Calculated properties

Crystal; Symmetry; System; experiment; Theory; Remark; Result
CsScS2; P6_3/mmc; -; -; r2SCAN+D3(BJ)+SOC; -; mean atomic volume 25.4 Å3/atom
EuPd2Bi2; P4/nmm; -; -; r2SCAN+rVV10; -; D(EF) with spin-orbit interaction 0.77 per eV per atom
Sn4Sb3Se; Cmmm; -; -; r2SCAN+rVV10; -; "C44 17.4 GPa; C55 51.0 GPa; C66 17.6 GPa"
(10-11)-oriented Ti5Si3C surface; P6_3/mcm; terminated by a half-occupied layer of Ti2C, with TiSi beneath; -; r²SCAN; -; vacuum work function 3.67 eV
Hf2ZrCo; Pnma; -; -; r²SCAN; -; "abs(CQ) for Zr 20.4 MHz; frequency of the uppermost Zr NQR line 5.55 MHz; main component Vzz of the EFG tensor at Co 8.85 ×10²¹ V/m²; ηQ(Co) 0.35; abs(CQ) for Co 89.9 MHz; frequency of the uppermost Co NQR line 19.0 MHz"
Pd2Pb5Te2; R-3m; -; -; r²SCAN; -; "principal plasma energy ratio ħω_p,mid/ħω_p,max 0.98; solar absorption efficiency of a flat surface 30 %; daylight transmittance at a film thickness of 10 nm 24 %; plasmonic quality factor −ε1/ε2 at 250 nm 0.76; reflectance (250 nm) 49 %; variation of reflectance R with polarisation at 250 nm 2 points"
diopside (CaMgSi2O6); -; -; -; r²SCAN; -; C46 5.8 GPa
Sr5Rh2Bi; I4/mcm; -; -; r²SCAN; metallic, and in good metals electrons carry most of the heat; "K/μ 1.80; longitudinal wave speed cL 3.18 km s⁻¹; shear wave velocity 1.80 km s⁻¹; average sound speed v_avg 2.00 km s⁻¹; Debye temperature TD 187 K; lower limit of lattice thermal conductivity 0.37 W m⁻¹ K⁻¹"
BiAu3O6; C2/m; -; -; r²SCAN; -; "main component Vzz of the EFG tensor at Bi -28.3 ×10²¹ V/m²; ηQ(Bi) 0.71; abs(CQ) for Bi 288 MHz; frequency of the uppermost Bi NQR line 46.1 MHz"
Ba3Sr3ZnIn2; P-62m; -; -; r²SCAN; -; "main component Vzz of the EFG tensor at In 14.5 ×10²¹ V/m²; ηQ(In) 0.00; abs(CQ) for In 271 MHz; frequency of the uppermost In NQR line 45.1 MHz"
Cd8S3O2SeTe2; Pmm2; -; -; r²SCAN; -; mean separation ⟨d⟩ between oxygen and its 4 closest neighbors 2.303 angstrom
CsRb4I2Cl3; Immm; -; -; r²SCAN; -; "maximum phonon frequency at Γ (simulation cell) 135.5 cm⁻¹; ΔH_mix relative to CsRb4I5 (Immm) and CsRb4Cl5 (Immm) 30.69 meV per atom"
(001)-oriented SrIrPtSn2 surface; P4/nmm; Sr-terminated, with Ir beneath; -; r²SCAN; -; vacuum work function 2.14 eV
LaMoGe3; P6_3/mmc; -; -; r²SCAN; -; "minimum optical phonon frequency at q = 0 72 cm⁻¹; highest zone-centre vibrational wavenumber excluding the longitudinal-optical (LO) shift 278 cm⁻¹"
Lu2Se2S; Fddd; (100) surface; -; r2SCAN+rVV10; -; "surface ionization energy (IE) calculated with a semilocal XC functional 5.60 eV; surface χ (semilocal DFT) 4.05 eV"
PuZn2; Fd-3m; -; -; r²SCAN; -; ΔEf -0.28 eV atom⁻¹
Ca2Y2Pd3; R-3m; -; -; r²SCAN; -; "C11 90.3 GPa; C12 44.5 GPa; C13 41.8 GPa; C33 56.7 GPa; C44 29.5 GPa; C14 9.8 GPa"
Mg2HfTiIr2Zn2; P-4m2; -; -; r²SCAN; -; "DOS within ~0.2 eV of EF 0.608 states/eV per atom; G_Hill 55.70 GPa; Young's modulus (Voigt–Reuss–Hill average) 148.2 GPa; elastic stiffness constant C11 238.7 GPa; elastic stiffness constant C12 70.02 GPa; elastic stiffness constant C13 126.7 GPa"
Mg7Se5Te2; R3m; -; -; HSE06; -; calculated minimum direct energy gap 2.446 eV
LiSbS2; Pnma; -; -; BEEF-vdW; doubtful; directional harmonic mean hole mass ⟨1/mh*⟩⁻¹ 1.234 m_0
B2 BaTe; -; ε_biax = -1.5% in the (001) plane; unstrained BaTe (Fm-3m): volume 42.62 Å³/atom (diffraction); PET-OMAD-S (machine-learned potential); -; mean atomic volume 35.5 Å3/atom
PdCu5Au2; I4/mmm; -; -; r²SCAN; -; "palladium 4d density of states at the Fermi energy per eV per palladium atom 0.20; copper 3d density of states at the Fermi energy per eV per copper atom 0.10; gold 5d density of states at the Fermi energy per eV per gold atom 0.077"
K6H2Cl3F; C2/m; -; -; r2SCAN+rVV10; -; "number of 2p electrons per fluorine atom in filled states 5.8; normalized first moment of the occupied F 2p projected density of states about the VBM -2.92 eV"
Sr2ScPt3Ge4; P-4m2; -; -; r²SCAN; -; "perceptual lightness L* 77; redness (a*) -2; CIELAB b* 1; C* value in CIELAB color space 2"
Al3BC3; R-3m; random substitutional alloy; -; r²SCAN; The cell didn't keep the structure that is given, since its atoms lie 0.30 Å (rms) from their sites, so its values are those of a distorted form; "alloy mixing energy E_mix 81.4 meV per atom; enthalpic interaction parameter 0.759 eV per shared site; crystal density 2.92 g/cm3; volume expansion relative to Vegard's rule 3.9 %"
monoclinic ZrO2; P21/c; vacancy of O next to a vacancy of Zr; -; HSE06; v_Zr can rearrange into a lower defect; complex binding energy (EF at midgap, positive means attraction) 3.06 eV
RbCuO; I4/mmm; -; -; r²SCAN; -; "K/μ 2.51; longitudinal wave speed cL 3.36 km s⁻¹; shear wave velocity 1.71 km s⁻¹; average sound speed v_avg 1.92 km s⁻¹; Debye temperature TD 205 K; lower limit of lattice thermal conductivity 0.48 W m⁻¹ K⁻¹"
Mg3PdZn8; R3m; -; -; r²SCAN; -; bulk modulus K 89 GPa
baddeleyite-type HfO2; -; Ti–vacancy complex (Ti_Hf–Vac_Hf); -; HSE06; "the host may rearrange around Ti_Hf–v_Hf(0); the host may rearrange around Ti_Hf–v_Hf(-1); Ti_Hf–v_Hf can rearrange into a lower defect"; "ε(1-/0) − Ev 1.92 eV; Ec − ε(1-/0) 3.76 eV"
DyNiC2; Amm2; -; -; r²SCAN; -; "C44 142 GPa; C55 97.1 GPa; C66 88.3 GPa"
Bi2InTe4; R-3m; -; -; r2SCAN+rVV10; -; "dNN(Bi–Te) 3.06 angstrom; dNN(In–Te) 3.08 angstrom"
K3CaMg2F9; P-3m1; -; -; r²SCAN; -; "average K Bader charge 0.89 e; average Ca Bader charge 1.65 e; average Mg Bader charge 1.79 e; average F Bader charge -0.88 e"